Calculated properties

When Y5In2Ge2 (Cmce) is calculated with r²SCAN, the 4d orbital population per Y atom (occupied states) is 2.0, the yttrium 4d band centre (filled states only, Fermi level at zero) is -1.79 eV, the 5s orbital population per In atom (occupied states) is 1.3, the indium 5s band centre (filled states only, Fermi level at zero) is -5.49 eV, the 5p orbital population per In atom (occupied states) is 2.4 and the indium 5p band centre (filled states only, Fermi level at zero) is -1.40 eV.
We ran r²SCAN on a self-trapped electron in Mg3ZnS4 (P-43m) (remark: no self-trapped carrier was found) and found that its self-trapping energy is 0.00 eV.
When CaPdSr3 (#12) is calculated with r²SCAN, the worst-axis ρ0λ is 53.6 ×10⁻¹⁶ Ω m².
When monolayer SnSe2 on Ru(10-11) is calculated with r2SCAN+rVV10 with HSE06 band edges (remark: the sheet didn't stay whole; this method failed a lab check: a barrier's change between two contacts, against spectra), the barrier height ΦBn is 0.351 eV and the barrier height ΦBp is 1.084 eV.
When CNdRh3 (#221) is calculated with r2SCAN + SOC (remark: The undoped crystal's own electrons and holes change the coefficient by 10 μV/K or more up to 10²¹ per cm³ at 300 K, up to 10²¹ at 600 K and up to 10²¹ at 900 K, and the second set's often at heavier doping and lower temperature too. Those values, of which some even have their sign reversed, hang on the overlap, and on giving electrons and holes the same relaxation time. r2SCAN can close a real gap. In the DFT code and without spin-orbit coupling, HSE06 gives these bands no gap), the undoped electrical conductivity over relaxation time at 300 K is 140 ×10¹⁸ per Ω m s, the undoped electrical conductivity over relaxation time at 600 K is 140 ×10¹⁸ per Ω m s and the undoped electrical conductivity over relaxation time at 900 K is 140 ×10¹⁸ per Ω m s.
As measured, NbN (hexagonal epsilon-NbN, P63/mmc) has a shear modulus of 200.5 GPa (ceramic, 300 K, ultrasonic interferometry). As measured, NbN (hexagonal) has a Young's modulus of 480 GPa. We ran r²SCAN on WC-type niobium nitride and found that its shear modulus G is 225 GPa and its Young's modulus E is 551 GPa.
When Ba6EuCl2F12 (P-6) is calculated with r²SCAN, the net magnetic moment μ is 0.33 Bohr magnetons per atom.
We ran MACE-MPA-0 (machine-learned potential) on Ge6HfTaTi (#3) (under an applied pressure of 4.5 GPa) (remark: without LO-TO splitting) and found that its top zone-centre optical mode is 295 1/cm.
When half-Heusler YNiSb(110) on SiC(110) (F-43m) is calculated with r2SCAN+rVV10, the separation work is 2.62 J m-2, the shortest distance across the interface is 1.99 Å and the interfacial dipole is -1.49 eV.
Experimentally, unstrained CdSe (P63mc) has a volume of 28.05 Å³/atom (diffraction). When zinc-blende CdSe (F-43m) (+1% uniaxial strain along [110]) is calculated with mBEEF, the V/N is 29.4 Å3/atom.
When NaSmTe2 (#166) is calculated with HSE, the Seebeck coefficient S (undoped, DOS scattering, 900 K) is -363 uV/K.
When Mg3Ni8U (#160) (spin-restricted) is calculated with r²SCAN, the theoretical density is 8.21 g/cm^3, the cohesion energy is 4.17 eV/atom and the electronic DOS g(EF) is 0.74 per eV per atom.
When As2BK3 (#15) is calculated with r2SCAN+rVV10, the mean Bader effective charge QB of K is 0.78 e, the mean Bader effective charge QB of B is -0.32 e and the mean Bader effective charge QB of As is -1.01 e.
We ran r²SCAN on MgNi2O3 (#71) and found that its V/N is 9.2 Å3/atom.
When BiI6KMg (#149) is calculated with r2SCAN+rVV10 shifted to the HSE06 gap, the ordinary refractive index at 589 nm is 2.37 and the nc(589 nm) is 2.28.
When ordered Mg0.125Zn0.875O (#8) (T/K = 600) is calculated with r²SCAN, the cutoff frequency for 50% of the phonon heat transport is 65 1/cm and the cutoff frequency for 90% of the phonon heat transport is 132 1/cm.
We ran r²SCAN on La5Sn3N (P63/mcm) and found that its mean Bader effective charge QB of La is 1.43 e, its mean Bader effective charge QB of Sn is -1.78 e and its mean Bader effective charge QB of N is -1.80 e.
When Bi2SnTe4 (#166) is calculated with r2SCAN+rVV10, the shear modulus G is 21 GPa and the Young's modulus E is 51 GPa.
When Au2ScTi (#123) is calculated with GGA-PBEsol, the lowest zone-centre optic mode frequency (negative when imaginary) is 62.39 1/cm.
When Ga2PdRh2 (#127) is calculated with r²SCAN, the ΔEf is -0.55 eV/atom.
When CoF3O2Sn2 (#14) is calculated with r2SCAN+U+rVV10, the ΔEf is -2.05 eV/atom.
We ran r2SCAN+rVV10 on fcc Au(111) on orthorhombic NbB(010), coincidence cell 3 and found that its separation work is 3.57 J m-2, its shortest distance across the interface is 2.70 Å and its work function of Au minus that of NbB is 1.16 eV.
When B4Fe3O12Y (#155) (under an applied pressure of 16 GPa) is calculated with HSE, the net magnetic moment μ is 0.75 Bohr magnetons per atom.
When GeScV (#139) is calculated with r²SCAN, the Vzz(Sc) is -1.15 ×10²¹ V/m², the Sc quadrupolar asymmetry parameter ηQ is 0.00, the absolute value of eQV_zz/h at the scandium nucleus is 6.11 MHz, the highest ν_NQR(Sc) is 1.31 MHz, the Vzz(V) is 0.40 ×10²¹ V/m² and the V quadrupolar asymmetry parameter ηQ is 0.03.